Calculated properties

According to r²SCAN+U and HSE06, monoclinic MnCoSm2O6 in P2_1/c has a static dielectric constant of 17.7.

According to PBEsol, Ca2TaNbO7 in Cm has a static dielectric constant of 10.4.

According to r²SCAN and r²SCAN+rVV10, trigonal Ca3Te2S in P-3m1 has a static dielectric constant of 11.5.

According to r2SCAN, CuInZrSeS2 in Cmcm has a static dielectric constant of 67.1.

According to r2SCAN, tetragonal Cs2SCl4Br2 in I4/mmm has a static dielectric constant of 7.5.

At the r2SCAN level, monoclinic Mg6SSe2Te3 in Pm shows a static dielectric constant of 7.2.

According to r²SCAN and r²SCAN+rVV10, monoclinic Al2MgTe2Se2 in C2 has a static dielectric constant of 8.1.

According to r²SCAN and r²SCAN+rVV10, monoclinic ZnTl2I4 in P2_1 has a static dielectric constant of 12.2.

According to PBEsol, Ba(O2)5 in P4/mcc has a static dielectric constant of 12.9.

At the r2SCAN level, tetragonal AlAsO4 (aluminum arsenate) in I-4 shows a static dielectric constant of 4.0.

According to PBEsol, Li3N in P6/mmm (-1.2% biaxial strain in the (0001) plane) has a static dielectric constant of 10.7. When unstrained Li3N (P6/mmm) is measured, the static permittivity is 6 (along c, infrared reflectivity).

According to PBEsol, orthorhombic CuCsSe in Cmcm has a static dielectric constant of 7.9.